Computed values

When Zr2InS (R3m) is calculated with r²SCAN, the convex hull distance ΔE_hull is 114 meV/atom, the energy of cohesion is 5.22 eV per atom, the DOS at E_F is 0.55 per eV per atom, the γ_bare is 5.20 mJ/(mol K²) and the density is 6.57 g/cm3.

We ran PBEsol+DMFT on 1T-niobium diselenide (NbSe2) (+2.4% strain applied along the [1-100] axis) and found that its coefficient of the T-linear term in the electronic heat capacity is 5.187 mJ/(mol K²). In experiments on NbSe2 (P63/mmc), the Sommerfeld coefficient is 19.08 mJ/(mol K²) (from 0.6 to 10 K, by relaxation calorimetry, on a single crystal).

We ran r²SCAN on stannous tungstate (SnWO4) (P2₁3) and found that its molar heat capacity at constant volume at 50 K is 37.8 J/(mol K), its molar heat capacity at constant volume at 100 K is 69.6 J/(mol K), its molar heat capacity at constant volume at 200 K is 100.8 J/(mol K), its molar heat capacity at constant volume at 298 K is 116.4 J/(mol K), its molar heat capacity at constant volume at 600 K is 137.4 J/(mol K) and its molar heat capacity at constant volume at 1000 K is 144.6 J/(mol K).

We ran PBEsol+DMFT on LuNb₂Al₄ (I4/mmm) and found that its coefficient of the T-linear term in the electronic heat capacity is 7.595 mJ/(mol K²).

When CuAuO2 (I4122) is calculated with r²SCAN, the convex hull distance ΔE_hull is 152 meV/atom, the energy of cohesion is 3.59 eV per atom, the DOS at E_F is 0.36 per eV per atom, the γ_bare is 3.44 mJ/(mol K²), the density is 9.50 g/cm3 and the E_form (SOC) is -0.348 eV per atom.

When ScWFe (Imma) is calculated with PBEsol+DMFT, the coefficient of the T-linear term in the electronic heat capacity is 11.502 mJ/(mol K²).

We ran r²SCAN on CaSF (Cmce) and found that its molar heat capacity at constant volume at 50 K is 11.1 J/(mol K), its molar heat capacity at constant volume at 100 K is 36.0 J/(mol K), its molar heat capacity at constant volume at 200 K is 59.4 J/(mol K), its molar heat capacity at constant volume at 298 K is 66.9 J/(mol K), its molar heat capacity at constant volume at 600 K is 72.6 J/(mol K) and its molar heat capacity at constant volume at 1000 K is 74.1 J/(mol K).

When Co₂AgSi₄ (R-3m) is calculated with PBEsol+DMFT, the coefficient of the T-linear term in the electronic heat capacity is 7.707 mJ/(mol K²).

When SrBi6O4(PO4)4 (P-1) is calculated with r²SCAN, the phonon entropy S_ph(50 K) is 81 J/(mol K), the phonon entropy S_ph(100 K) is 229 J/(mol K), the phonon entropy S_ph(200 K) is 484 J/(mol K), the phonon entropy S_ph(298 K) is 688 J/(mol K), the phonon entropy S_ph(600 K) is 1128 J/(mol K) and the phonon entropy S_ph(1000 K) is 1497 J/(mol K).

We ran r²SCAN on CuGeSiP₃ (Cm) and found that its equilibrium volume at 300 K is 18.62 Å³/atom, its density ρ at T = 300 K is 3.82 g/cm3, its static bulk modulus B_0 is 97 GPa, its volumetric elastic modulus at 0 K is 95 GPa, its volumetric elastic modulus at 300 K is 94 GPa and its heat capacity at constant pressure (T = 300 K) is 128.4 J/(mol K).

We ran r²SCAN on CaMg₂Au (Cmcm) and found that its phonon entropy S_ph(50 K) is 18.4 J/(mol K), its phonon entropy S_ph(100 K) is 53.2 J/(mol K), its phonon entropy S_ph(200 K) is 108.0 J/(mol K), its phonon entropy S_ph(298 K) is 144.8 J/(mol K), its phonon entropy S_ph(600 K) is 212.8 J/(mol K) and its phonon entropy S_ph(1000 K) is 263.2 J/(mol K).

When AgCu₂GeS₄ (I-42m) is calculated with r²SCAN, the convex hull distance ΔE_hull is 11 meV/atom, the energy of cohesion is 3.66 eV per atom, the DOS at E_F is 0.77 per eV per atom, the γ_bare is 14.48 mJ/(mol K²) and the density is 4.69 g/cm3.

We ran r²SCAN on K3Li2AlF9 (P-3m1) and found that its convex hull distance ΔE_hull is 26 meV/atom, its energy of cohesion is 4.28 eV per atom, its DOS at E_F is 0.19 per eV per atom, its γ_bare is 6.8 mJ/(mol K²) and its density is 3.03 g/cm3.

We ran PBEsol+DMFT on TaMoSe₂Te₂ (P3m1) and found that its coefficient of the T-linear term in the electronic heat capacity is 9.990 mJ/(mol K²).

When LiRh (P-6m2) is calculated with PBEsol+DMFT, the coefficient of the T-linear term in the electronic heat capacity is 5.154 mJ/(mol K²). In the lab, it shows a Sommerfeld coefficient of 7.2 mJ/(mol K²) (at low temperatures, from the specific heat, on single crystals).

We ran r2SCAN+rVV10 on Th₃BSe₂ (C2/m) and found that its convex hull distance ΔE_hull is 0.0 meV/atom, its energy of cohesion is 6.49 eV per atom, its DOS at E_F is 0.38 per eV per atom, its γ_bare is 5.40 mJ/(mol K²), its density is 9.55 g/cm3 and its E_form (SOC) is -1.361 eV per atom.

When Y2Tc3Os (P63/mmc) (temperature: 300) is calculated with self-consistent phonons (a learned potential corrected by r2SCAN, on DFT's structure as the potential relaxed it when warm), the vibrational entropy at 300 K from SCPH with an r2SCAN-corrected machine-learning potential is 217.8 J/(mol K) and the anharmonicity measure σ^A at 300 K without zero-point motion (SCPH, r2SCAN-corrected potential) is 0.27.

We ran r2SCAN+rVV10 on In₃ZrSe₆ (P2₁/m) and found that its convex hull distance ΔE_hull is 100 meV/atom, its energy of cohesion is 3.85 eV per atom, its DOS at E_F is 0.22 per eV per atom, its γ_bare is 5.3 mJ/(mol K²) and its density is 5.74 g/cm3.

When Na₅Zr₂F₁₃ (C2/m) is calculated with r2SCAN, harmonic, at constant volume, the harmonic phonon specific heat C_ph at 298 K using the r2SCAN functional is 430 J/(mol K).

When LaCo₂B₂ (I4/mmm) ((001) biaxial strain, ε = -2%) is calculated with PBEsol+DMFT, the coefficient of the T-linear term in the electronic heat capacity is 5.900 mJ/(mol K²).

When ZrRh₅As (P4/mmm) is calculated with r²SCAN, the convex hull distance ΔE_hull is 26 meV/atom, the energy of cohesion is 5.73 eV per atom, the DOS at E_F is 0.64 per eV per atom, the γ_bare is 10.57 mJ/(mol K²) and the density is 10.53 g/cm3.

We ran r2SCAN+U on AlCrGeO₆ (P4₂nm) and found that its convex hull distance ΔE_hull is 76 meV/atom, its DOS at E_F is 0.08 per eV per atom, its γ_bare is 1.71 mJ/(mol K²) and its density is 4.99 g/cm3.

We ran r²SCAN on ZrFe₄Ir (F-43m) and found that its convex hull distance ΔE_hull is 93 meV/atom, its energy of cohesion is 5.48 eV per atom, its DOS at E_F is 0.77 per eV per atom, its γ_bare is 10.86 mJ/(mol K²), its density is 10.25 g/cm3 and its E_form (SOC) is -0.234 eV per atom.

We ran r²SCAN on GdFeSb₃ (Pbcm) and found that its convex hull distance ΔE_hull is 58 meV/atom, its energy of cohesion is 3.75 eV per atom, its DOS at E_F is 0.37 per eV per atom, its γ_bare is 4.40 mJ/(mol K²), its density is 7.98 g/cm3 and its E_form (SOC) is -0.482 eV per atom.